## Rb4PdAs2S8 [P-1]
r2SCAN+rVV10 results
enthalpy of formation: -0.9 eV per atom

## Tl2MoCl6 [I4/mmm]
r2SCAN+U+rVV10 results
absolute value of the spin moment μ<sub>S</sub> at the Mo site (SOC included): 1.42 μB

## film of SiC(100) (F-43m) on KF(100)
r2SCAN+rVV10 results
minimum atom–atom distance between film and substrate: 3.80 Å

## Al5N2PAs2 [R3m]
PET-MAD-S 1.6 (machine-learned potential) results
compression modulus: 97 GPa

## interface of AgTa<sub>x</sub>Nb<sub>1−x</sub>O<sub>3</sub> (x = 0.25) with KTaO<sub>3</sub> on AgTa<sub>0.25</sub>Nb<sub>0.75</sub>O<sub>3</sub>(001)
a dielectric-dependent hybrid + SOC results
remark: this method failed a lab check: barrier for electrons
conduction band offset ΔE<sub>c</sub> (positive if lower in the first layer): 0.509 eV

## Hf<sub>3</sub>AlO [Cmcm]
r²SCAN results
G: 88 GPa
E-modulus: 222 GPa

## RbCu2Br3 [Cmcm]
r2SCAN+rVV10 results
C44: 12.1 GPa
C55: 16.7 GPa
C66: 6.8 GPa

## film of YB<sub>4</sub>(100) on InP(111)B
r2SCAN+rVV10 results
remark: this method failed a lab check: work of separation
W<sub>sep</sub>: 2.73 J m-2

## SrRhCuIn [R3m]
r²SCAN results
Drude plasma energy ħΩ_p: 5.02 eV
r.m.s. Fermi speed: 6.43 ×10⁵ m/s
interconnect figure of merit ρλ: 13.3 ×10⁻¹⁶ Ω m²
plasma frequency along the direction where it is lowest: 2.89 eV
highest plasma frequency ω<sub>p</sub> in any direction: 5.80 eV
product of bulk resistivity and mean free path (ρ<sub>0λ</sub>) along the optimal axis: 10.2 ×10⁻¹⁶ Ω m²

## orthorhombic iron diselenide
r2SCAN+D3 results
enthalpy of formation: -0.3 eV per atom
measured: formation enthalpy -108.7 kJ/mol (powder, 298.15 K, assessed thermochemical data)

## Ba2Cu(PO4)2 [C2/m]
r²SCAN results
spacing between the uppermost valence band and the next one of like spin: 0.32 eV

## CsTlMn<sub>2</sub>Cl<sub>6</sub> [C2/c]
r2SCAN+U+rVV10 results
pressure coefficient of the band gap dE_g/dP: -13.0 meV/GPa
theoretical change in band gap per unit volumetric strain: 0.12 eV
theoretical dE_g^dir/d ln V: 0.12 eV
logarithmic volume derivative of the magnetic moment: 0.01
B: 9.6 GPa

## sodium phosphite [P2<sub>1</sub>/c], conduction electrons
HSE06 + SOC results
Seebeck coefficient α for a doping density of 1e+18/cm³ at 300 K: -594 μV K⁻¹
Seebeck coefficient α for a doping density of 1e+19/cm³ at 300 K: -396 μV K⁻¹
Seebeck coefficient α for a doping density of 1e+20/cm³ at 300 K: -203 μV K⁻¹
Seebeck coefficient α for a doping density of 1e+21/cm³ at 300 K: -52 μV K⁻¹

## C<sub>2</sub>H<sub>8</sub>Cl<sub>2</sub>CoN<sub>4</sub>S<sub>2</sub> [Cc]
r2SCAN+rVV10 results
mean Bader charge on cobalt atoms: 1.04 e
mean Bader charge on carbon atoms: 1.05 e
mean Bader charge on nitrogen atoms: -1.30 e
mean Bader charge on hydrogen atoms: 0.48 e
mean Bader charge on sulfur atoms: -0.18 e
mean Bader charge on chlorine atoms: -0.68 e

## MgTi11O20 [Cm]
HSE06 results
max. abs. magnetic moment per Ti atom (within atomic spheres): 0.67 μB

## Ba<sub>3</sub>Pd<sub>4</sub>Zn<sub>4</sub> [I-43m]
r²SCAN results
main component V<sub>zz</sub> of the EFG tensor at Ba: -14.6 ×10²¹ V/m²
quadrupole asymmetry parameter for barium: 0.00
size of the Ba NMR quadrupolar coupling C<sub>Q</sub>: 83.4 MHz
highest Ba NQR frequency: 41.7 MHz
main component V<sub>zz</sub> of the EFG tensor at Pd: -6.66 ×10²¹ V/m²
quadrupole asymmetry parameter for palladium: 0.00

## PbCd5S4Se2 [P3m1]
r²SCAN results
enthalpy of formation: -0.7 eV per atom

## Sr<sub>6</sub>TiO<sub>8</sub> [Fm-3m], antisite titanium on the strontium sublattice
r2SCAN with HSE06 band edges results
remark: further charges may be stable
zero-phonon energy for hole capture at a centre of charge +1: 3.77 eV
relaxation energy for hole capture in charge state +1: 1.20 eV
mean energy of the phonons coupled to hole capture by a centre of charge +1: 60 meV
lower bound to the Huang-Rhys S factor for hole capture at a centre in charge state +1: 19.9
classical activation energy for non-radiative capture of a hole by the defect with charge +1: 1.37 eV
luminescence band maximum for radiative capture of a hole by the defect with charge +1: 2.57 eV

## ordered Sr<sub>0.25</sub>Ca<sub>0.75</sub>O [Pm-3m]
r²SCAN results
compression modulus: 110 GPa

## rubidium lithium molybdate [Cc]
r²SCAN results
main component V<sub>zz</sub> of the EFG tensor at Rb: 2.34 ×10²¹ V/m²
quadrupole asymmetry parameter for rubidium: 0.16
size of the Rb NMR quadrupolar coupling C<sub>Q</sub>: 7.55 MHz
highest Rb NQR frequency: 3.79 MHz
main component V<sub>zz</sub> of the EFG tensor at Li: -0.046 ×10²¹ V/m²
quadrupole asymmetry parameter for lithium: 0.13

## Ga(IO3)3 [P63], Sn on Ga's site, in equilibrium with the phases into which the crystal would decompose
r2SCAN with HSE06 band edges results
remark: further charges may be stable
formation energy in the +1 charge state with the Fermi level at the valence band maximum: -1.36 eV

## Ti2Ta2Zn [Fmmm], (010) surface, 8.7 Å film
HSE06 results
N(E) within ~0.2 eV of E<sub>F</sub>: 0.797 states/eV per atom

## Y2MgNi2 [P4/mbm]
r²SCAN results
remark: metallic, and in good metals electrons carry most of the heat
ratio of bulk modulus to shear modulus: 2.58
compressional wave velocity: 4.61 km/s
transverse sound velocity: 2.33 km/s
mean sound velocity v<sub>m</sub>: 2.61 km/s
θ<sub>Debye</sub>: 286 K
minimum lattice thermal conductivity: 0.70 W/m-K

## ordered ZnTe<sub>0.2</sub>Se<sub>0.8</sub> [I-4m2]
r2SCAN shifted to the HSE06 gap results
theoretical absorption threshold measured from the band-gap energy: 0.08 eV
photon energy hν at the 10 per micron onset of direct absorption: 3.50 eV
absorption coefficient at 589 nm from direct transitions: 0.65 per μm
η<sub>max</sub> of an ideal 0.5 μm thick solar cell (direct transitions only): 18.5 %

## NiAg<sub>6</sub> [I4/mmm]
HISS results
theoretical VBM–CBM gap: 0.0 eV

## Mg<sub>2</sub>GaO<sub>2</sub>(BO<sub>3</sub>) [Pbam]
r²SCAN results
theoretical dE_g^dir/d ln V: -8.52 eV
B: 173 GPa

## ABBF [R3]
r2SCAN+rVV10 and r2SCAN results
longitudinal e<sub>max</sub>: 0.22 C/m²
highest longitudinal piezoelectric charge constant d: 6.3 pC/N
largest shear component of the piezoelectric strain tensor: 4.9 pC/N
magnitude of the hydrostatic piezoelectric strain constant: 6.4 pC/N
effective g<sub>33</sub> along the optimum direction: 157 mV m/N
maximum thickness-mode electromechanical coupling coefficient k_t²: 3.5 %

## film of MoP(0001) on LaPt<sub>2</sub>(111)
r2SCAN+rVV10 results
W<sub>sep</sub>: 3.54 J m-2
minimum atom–atom distance between film and substrate: 2.43 Å
Φ(film) − Φ(substrate): 2.04 eV

## TaGe [F-43m]
HSE06 results
N(E) within ~0.2 eV of E<sub>F</sub>: 0.496 states/eV per atom
mean Fermi velocity ⟨v<sub>F</sub>⟩: 5.743 10⁵ m/s

## ZrGeSeS<sub>3</sub> [Cmc2<sub>1</sub>]
r2SCAN+rVV10 results
G: 21.4 GPa
E-modulus: 52.4 GPa
Poisson's coefficient ν: 0.23
crystallographic density D<sub>x</sub>: 4.18 g/cm^3
B: 27.7 GPa
elastic anisotropy (universal index): 2.0

## AlMoO<sub>3</sub> [P2<sub>1</sub>/m], at 300 K
r2SCAN+U results
ω at 50% κ<sub>ph</sub> accumulation (100 nm grains): 122 cm^-1
ω at 90% κ<sub>ph</sub> accumulation (100 nm grains): 290 cm^-1

## ErAu/ZnO(000-1) interface
r²SCAN results
γ<sub>int</sub>: -4.20 J m-2